DFT results

compound & space group & functional & calculated band gap [eV] & expt. \\
\hline
PtGe4S3Te2 & I4mm & DFT (LDA) & 0.0 & - \\
CdGaNaTe₃ & Cm & hybrid DFT (HSE06) & 1.3 & - \\
Na3Ce2YSe6 & C2/m & r2SCAN+rVV10 & 0.9 & - \\
LiO₃V & R-3 & hybrid DFT (HSE06) & 4.1 & LiO3V (C2/c): band gap 3.1 eV (powder, 295 K, diffuse reflectance) \\